Li6TeO6 in R-3 by DFT (r2SCAN) -> electric field gradient Vzz at Li -0.168 ×10²¹ V/m², Li quadrupolar asymmetry parameter ηQ 0.29, magnitude of e²qQ/h at the Li site 0.162 MHz, highest zero-field quadrupole resonance frequency of the Li nuclei 0.082 MHz, electric field gradient Vzz at Te 0.92 ×10²¹ V/m², Te quadrupolar asymmetry parameter ηQ 0.00
Rb2SnI6O18 in R-3, no. 148 by DFT (r2SCAN) (remark: without LO-TO splitting) -> ω_max(Γ) 823 cm^-1
Sn3Ti7O20 in Cmmm, no. 65 by DFT (r2SCAN) -> hole effective mass along the a axis 1.6 m_e, b-axis hole effective mass 1.6 m_e, c-axis hole effective mass 3.7 m_e
alpha-strontium metatantalate, conduction-band electrons by r2SCAN + SOC -> absolute Seebeck coefficient S(T = 600 K) at doping level N = 1e+18 cm⁻³ -653 uV/K, absolute Seebeck coefficient S(T = 600 K) at doping level N = 1e+19 cm⁻³ -455 uV/K, absolute Seebeck coefficient S(T = 600 K) at doping level N = 1e+20 cm⁻³ -263 uV/K, absolute Seebeck coefficient S(T = 600 K) at doping level N = 1e+21 cm⁻³ -108 uV/K
CdZn2B2O6 in P1, no. 1 by DFT (r2SCAN) -> energy above the hull (EAH) 32 meV/atom, atomization energy per atom 5.05 eV per atom, density ρ 4.90 g cm⁻³
SrY2Se3 in Immm by r2SCAN+rVV10 -> 11 component of the elastic stiffness tensor in Voigt notation 124 GPa, 12 component of the elastic stiffness tensor in Voigt notation 17.1 GPa, 13 component of the elastic stiffness tensor in Voigt notation 76.2 GPa, 22 component of the elastic stiffness tensor in Voigt notation 175 GPa, 23 component of the elastic stiffness tensor in Voigt notation 17.9 GPa, 33 component of the elastic stiffness tensor in Voigt notation 128 GPa
La4MgNi in F-43m by DFT (r2SCAN) -> interband contribution to ε2 at 3 eV 11, interband contribution to ε2 at 5 eV 3.6
PdGe2 in Pnnm, no. 58 by DFT (r2SCAN) -> ωp 5.21 eV, r.m.s. Fermi speed 7.33 ×10⁵ m/s, λ × ρ0 14.1 ×10⁻¹⁶ Ω m², minimum plasma frequency 4.57 eV, largest principal plasma frequency 6.28 eV, figure of merit ρλ along the optimal transport axis 10.7 ×10⁻¹⁶ Ω m²
Sn2O(C4O4)·H2O in C2/m, no. 12 by r2SCAN+rVV10 shifted to the HSE06 gap -> n(0) 2.06, electronic dielectric constant 4.24, 589 nm refractive index 2.16, Δn (long-wavelength limit) 0.356, optical birefringence at 589 nm 0.424, Abbe no. 13
strontium oxide in P63/mmc, no. 194 by rigid-ion Morse (force field) -> B0 57 GPa; vs lab value: SrO (Fm-3m): bulk modulus = 91.2 GPa
MoPtSe4 in P-6m2 by DFT (LDA) -> E_form -0.30 eV per atom
RuAl(110) (Pm-3m) with a ScAlN2(010) (Pmc21) overlayer by r2SCAN+rVV10 (remark: this method missed its lab check) -> total (electronic + ionic) dielectric constant of the film's bulk phase along the interface normal 9.84, bulk-crystal electronic permittivity of the film material in the film's out-of-plane direction 5.24